First-principles data

formula, symmetry, system, functional, remark, result, experiment
cubic CaF2, -, -, PBE, -, computed energy gap 7.1 eV, band gap 12.2 eV
monoclinic NaMg4GaP4, "C2/m, #12", -, LAK, -, V/N 20 Å3/atom, -
CaAl2SiP, P3m1, -, r2SCAN, -, ρ 2.50 g/cc; crystal binding energy relative to isolated atoms 3.99 eV per atom; total DOS at the Fermi energy 0.254 per eV per atom, -
trigonal HfWC, "P3m1, #156", -, PET-OMat-S (machine-learned potential), without LO-TO splitting, highest Γ-point phonon frequency 636 cm-1, -
w-BN, -, 9 GPa, PBEsol, -, "lowest optical phonon frequency at Γ (imaginary shown as negative) 469.7 cm-1; orientation-averaged phonon thermal conductivity at 300 K 821.6 W/(m K); in-plane (⊥ c) lattice thermal conductivity at 300 K 839.2 W/(m K); lattice thermal conductivity parallel to c (300 K) 786.6 W/(m K); mean phonon thermal conductivity κph at 300 K, excluding phonon-isotope scattering 1503 W/(m K)", "BN (P63/mmc) at ambient pressure: thermal conductivity 390 W/(m K) (polycrystal, in the basal plane, 295 K, steady state); BN (cubic, F-43m) at ambient pressure: thermal conductivity 748 W/(m K) (300 K); BN (hexagonal, P63/mmc) at ambient pressure: thermal conductivity 1.7 W/(m K) (polycrystal, along c, 298 K, pyrolytic BN, textured)"
Mg3VPt4, I4/mmm, -, r2SCAN, -, ρ 12.17 g/cc; energy relative to the most stable decomposition products 110 meV/atom; crystal binding energy relative to isolated atoms 4.81 eV per atom; total DOS at the Fermi energy 0.49 per eV per atom, -
tetragonal Y2Mg2Ru, "I4/mmm, #139", -, PBE, -, ρ 4.52 g/cc; energy relative to the most stable decomposition products -7 meV/atom; crystal binding energy relative to isolated atoms 3.86 eV per atom; total DOS at the Fermi energy 0.54 per eV per atom, -
monoclinic LuPS, "P21/m, #11", -, r2SCAN, -, incompressibility 89 GPa, -
monoclinic Cd7HgTe8, "Cm, #8", -, PBEsol, -, directional harmonic mean hole mass ⟨1/mh*⟩⁻¹ 0.127 m₀, -
B1 InN, -, -, PBE, -, formation energy from the elements 0.3 eV per atom, InN (P63mc): formation enthalpy -4.8 kcal/mol (298 K)
GaAl2P3, I-4m2, -, PBEsol, -, "lowest optical phonon frequency at Γ (imaginary shown as negative) 105.8 cm-1; orientation-averaged phonon thermal conductivity at 300 K 38.74 W/(m K); in-plane (⊥ c) lattice thermal conductivity at 300 K 43.27 W/(m K); mean phonon thermal conductivity κph at 300 K, excluding phonon-isotope scattering 39.53 W/(m K)", -
trigonal La2NiAuSn2, "P3m1, #156", element: Ni, "r2SCAN, with a core hole", -, mean Ni 2p3/2 core-level binding energy from core-hole calculations 851.61 eV; largest Ni 2p3/2 core-level shift between any two sites 0.00 eV, -
tetragonal RbCuF3, "I4/mcm, #140", -, r2SCAN+rVV10, -, highest magnetic moment on any atom 0.72 Bohr magnetons; saturation magnetization 0.00 T; magnetic energy difference ΔE = E_other − EFM (lowest-energy other order) -56 meV per magnetic atom, -
tetragonal PbTiO3, "P4mm, #99", "biaxial ε∥ = +2.25%, (001) plane", PBEsol, doubtful, lowest optical phonon frequency at Γ (imaginary shown as negative) -51.49 cm-1, -
orthorhombic LiBr·H2O, "Amm2, #38", -, r2SCAN, -, ρ 2.33 g/cc; crystal binding energy relative to isolated atoms 3.38 eV per atom, LiBr(H2O) (phase not stated): density 2.51 g/cm³
monoclinic RhSbAs, "P21/c, #14", -, r2SCAN+rVV10, -, formation energy from the elements -0.6 eV per atom, -
monoclinic Li5Mn3O8, "C2/m, #12", -, r2SCAN+U, -, V/N 8 Å3/atom, -
cubic Sc4Ag3Rh, "Im-3m, #229", -, PET-OMAD-S (machine-learned potential), -, formation energy from the elements -0.4 eV per atom, -
2H-WTe2, "P63/mmc, #194", "ultrathin sheet, 2 layers thick", LDA, -, cleaving energy 0.4 J/m^2, -
δ′-NbN, "P63/mmc, #194", "ε_biax = +2% in the (0001) plane, all other strains zero", PBE, -, lowest optical phonon frequency at Γ (imaginary shown as negative) 146.8 cm-1, -
CdCoVO4, Imma, -, r2SCAN, -, magnetization M 0.0 Bohr magnetons per atom, -
orthorhombic CsRbYF5, "C2221, #20", -, r2SCAN, -, V/N 20 Å3/atom, -
tetragonal NbSiC, "P4/nmm, #129", -, SevenNet-0 (machine-learned potential), -, V/N 12 Å3/atom, -
TiAu2Cd, Fm-3m, "(111) surface, another cut", PBEsol, -, surface energy 1.4 J/m^2, -
rhombohedral Ba2NiTaO6, "R-3m, #166", -, r2SCAN, -, ρ 7.29 g/cc; energy relative to the most stable decomposition products 30 meV/atom; crystal binding energy relative to isolated atoms 6.12 eV per atom, -
YSbF8, P42/mmc, -, PBE, -, ρ 2.90 g/cc; energy relative to the most stable decomposition products -16 meV/atom; crystal binding energy relative to isolated atoms 4.58 eV per atom, -
alpha-Ti, -, -, PBEsol, -, incompressibility 118 GPa, "bulk modulus 106.4 GPa (300 K, isothermal)"
tetragonal Mg3VO4, "P4/mmm, #123", -, r2SCAN, -, magnetization M 0.0 Bohr magnetons per atom, -
NbTiMo2, Cmmm, -, r2SCAN, -, incompressibility 202 GPa, -
trigonal MgZnO2, "P3m1, #156", "biaxial ε∥ = +2%, (0001) plane", rigid-ion Morse (force field), -, energy difference ΔE with respect to the unstrained lattice 3.588 meV/atom; average in-plane stress (tensile positive) 2.016 GPa, -
tetragonal Ta2CuAl, "P4/mmm, #123", -, r2SCAN, -, lowest optical phonon frequency at Γ (imaginary shown as negative) 95.34 cm-1, -
B2 LiAg, -, "ε_biax = +2% in the (110) plane, all other strains zero", r2SCAN, -, lowest optical phonon frequency at Γ (imaginary shown as negative) 294.3 cm-1, -